First-principles data

Crystal & Space group & System & Functional & Result & lab value \\
\hline
hexagonal niobium diboride & - & under biaxial strain of -1% in the (11-20) plane & r2SCAN & DOS near E_F (about ±0.2 eV) 0.324 states/eV per atom; mean Fermi speed 8.555 10⁵ m/s; direction-averaged ω_p 8.748 eV; (ρλ)_avg over directions 5.990 10⁻¹⁶ Ω m²; strain energy E_s 3.823 meV/atom; direction-averaged in-plane stress σ_ip (positive for tension) -6.728 GPa & - \\
fcc Ir & Fm-3m & +1.2% uniaxial strain along [001] & PBEsol+SOC & DOS near E_F (about ±0.2 eV) 0.922 states/eV per atom; mean Fermi speed 7.307 10⁵ m/s; strain energy E_s 2.940 meV/atom; uniaxial stress σ (positive in tension) 5.681 GPa & - \\
C15 ZrZn2 & - & - & r2SCAN & DOS near E_F (about ±0.2 eV) 1.202 states/eV per atom & - \\
cubic MgNiBi & F-43m & constrained to the MgNiSb lattice & PBEsol & DOS near E_F (about ±0.2 eV) 0.438 states/eV per atom; mean Fermi speed 7.441 10⁵ m/s; largest local spin magnetic moment μ_spin 0.000 Bohr magnetons & - \\
hexagonal TiNb2C & P63/mmc & - & MS2 & DOS near E_F (about ±0.2 eV) 1.093 states/eV per atom & - \\
bcc molybdenum & - & - & LDA & DOS near E_F (about ±0.2 eV) 0.629 states/eV per atom; mean Fermi speed 8.084 10⁵ m/s; direction-averaged ω_p 9.086 eV; (ρλ)_avg over directions 5.641 10⁻¹⁶ Ω m² & plasma energy = 7.2 eV (295 K, Drude fit); Mo (Im-3m): product of resistivity and mean free path = 7.7 10⁻¹⁶ Ω m² (film, 295 K, by Fuchs' model, Fuchs-Sondheimer fit of resistivity against thickness) \\
AlB2-type titanium diboride & - & under biaxial strain of -1% in the (0001) plane & r2SCAN & DOS near E_F (about ±0.2 eV) 0.126 states/eV per atom; direction-averaged ω_p 3.880 eV; basal-plane Drude plasma energy ħω_p 3.945 eV; free-carrier plasma energy in the c direction 3.747 eV; (ρλ)_avg over directions 22.04 10⁻¹⁶ Ω m²; in-plane ρλ product 20.71 10⁻¹⁶ Ω m² & - \\
tetragonal TiMo3 & P4/mmm & - & r2SCAN & DOS near E_F (about ±0.2 eV) 0.697 states/eV per atom; mean Fermi speed 5.793 10⁵ m/s; polycrystalline shear modulus in the Voigt-Reuss-Hill approximation 90.50 GPa; Hill Young's modulus E_H 239.2 GPa; c11 393.9 GPa; c12 152.6 GPa & - \\